Benchmark for orthorhombic PdS2 (Pbca)

Volume
- calculated, DFT (PBE): 22.51 Å³/atom
- calculated, HSEsol: 19.52 Å³/atom
- calculated, r2SCAN+rVV10: 19.07 Å³/atom
- calculated, DFT (r2SCAN): 20.06 Å³/atom
- calculated, HSE06+D3: 18.36 Å³/atom
- calculated, DFT (PBEsol): 18.87 Å³/atom
- calculated, rev-vdW-DF2: 19.09 Å³/atom
- calculated, PET-MAD (a learned potential that was trained on r2SCAN), at its own relaxed structure and not DFT's: 20.16 Å³/atom
- calculated, PBE0: 21.88 Å³/atom
- calculated, hybrid DFT (HSE06): 22.09 Å³/atom
- calculated, revTPSS: 19.73 Å³/atom
- calculated, r2SCAN0: 20.28 Å³/atom
- calculated, r2SCAN+D3: 19.03 Å³/atom
- calculated, DFT-LDA: 17.6 Å³/atom
- lab: 18.99 Å³/atom (diffraction)

Density
- calculated, rev-vdW-DF2: 4.93 g/cm³
- calculated, optB86b-vdW: 4.94 g/cm³
- calculated, DFT (r2SCAN): 4.71 g/cm³
- calculated, r2SCAN+rVV10: 4.95 g/cm³
- calculated, rVV10: 4.763 g/cm³
- calculated, DFT (PBEsol): 5.016 g/cm³
- lab: 4.71 g/cm³ (orthorhombic)
- lab: 4.91 g/cm³

Heat capacity at 300 K
- calculated, r2SCAN+rVV10, quasi-harmonic to first order, at constant pressure: 65.7 J/(K mol PdS2)
- lab: 65.9 J/(mol K) (heat capacity, 298.15 K)
- lab: 15.748 cal/(mol K) (heat capacity, 298 K)